DFT results

| crystal | space group | system | theory | remark | result | experiment |
|---|---|---|---|---|---|---|
| akimotoite (magnesium metasilicate) | R-3 | - | RPBE | - | bulk modulus B_0 176 GPa | bulk modulus = 208 GPa (Brillouin scattering) |
| ordered In0.25Al0.75P0.75Sb0.25 | P3m1 | in the unit cell of GaAl3P3Sb | MS2 | - | calculated bandgap energy 0.6 eV | - |
| GaRhLa3 | C2/m | - | DFT-r2SCAN | - | D(E_F) 0.76 per eV per atom | - |
| rubidium arsenide (Rb3As) | P63/mmc | - | r2SCAN with spin–orbit coupling | The undoped crystal's own electrons and holes change the coefficient by 10 μV/K or more up to 10¹⁹ per cm³ at 300 K, up to 10²⁰ at 600 K and up to 10²¹ at 900 K, and the second set's often at heavier doping and lower temperature too. Those values, of which some even have their sign reversed, hang on the gap, and on giving electrons and holes the same relaxation time. r2SCAN usually makes a gap too narrow. HSE06 gives these bands a gap of 0.39 eV | Seebeck coefficient S (undoped, DOS scattering, 300 K) -252 μV/K; Seebeck coefficient S (undoped, DOS scattering, 600 K) -116 μV/K; Seebeck coefficient S (undoped, DOS scattering, 900 K) -84 μV/K | - |
| Al2Mg2S2Se3 | P-3m1 | - | r2SCAN+D3(BJ) | - | directionally averaged hole effective mass (harmonic mean) 0.586 m_0 | - |
| TbTlS2(10-14) surface | R-3m | top layer S, then TlTb, from the bulk band edges | r2SCAN+rVV10 | 4f levels left out | CBM depth below vacuum 2.6 eV | - |
| Sc2Pd2Pb | P4/mbm | - | HSE12s | - | density of states within about 0.4 eV of the Fermi energy 0.449 states/eV per atom | - |
| Cu3ZrSc2 | P4/mmm | - | DFT-r2SCAN | - | average QTAIM charge of Sc 1.49 e; average QTAIM charge of Zr 1.24 e; average QTAIM charge of Cu -1.41 e | - |
| 1T-TiSe2 | P-3m1 | +0.75% uniaxial strain along [1-100] | r2SCAN+D3(BJ) | - | density of states within about 0.2 eV of the Fermi energy 0.218 states/eV per atom; Fermi-surface average of v_F 3.132 10⁵ m/s; E_strain 0.379 meV atom⁻¹; tension-positive uniaxial stress 0.851 GPa | - |
| ZrZn2N2 | P-3m1 | - | DFT-r2SCAN | - | lowest zone-center optical phonon frequency (negative if imaginary) 35.86 1/cm | - |
| LiCuIn2Se4 | I-4 | - | DFT-HSE06 | - | calculated smallest valence-to-conduction band separation at the same k-point 1.53 eV; calculated band gap including spin-orbit coupling 1.44 eV | LiCuIn2Se4 (alloy, I-42d): band gap = 1.5 eV |
| AlTi4Ge7 | I-4m2 | - | DFT-r2SCAN | - | n(Ge 4p) per atom summed over filled states 2.8; centre of gravity of the occupied Ge 4p states with respect to the Fermi energy -3.89 eV | - |
| Sr2PtAuP2 | P-6m2 | - | DFT-r2SCAN | - | color coordinate L* 69; a* value -6; CIELAB b* 7; CIELAB chroma C* 10 | - |
| GaRh3Sc4 | P4/mmm | - | DFT-r2SCAN | metallic, and in good metals electrons carry most of the heat | bulk modulus divided by modulus of rigidity 2.33; longitudinal acoustic velocity 5.44 km s⁻¹; v_t 2.84 km s⁻¹; average sound velocity 3.18 km s⁻¹; θ_D 368 K; minimum lattice thermal conductivity κ_min 0.93 W/(m·K) | - |
| Pd5SnAs2 | Immm | - | PBEsol+DMFT | - | largest lasting magnetic moment of any d shell in the paramagnetic regime 0.011 μ_B; maximum instantaneous local moment of a d shell 0.748 μ_B; quasi-particle mass in units of the bare band mass 1.028 | - |
| DyBe13 | Fm-3c | - | DFT-r2SCAN | - | C11 308 GPa; C12 17.7 GPa; C44 125 GPa | - |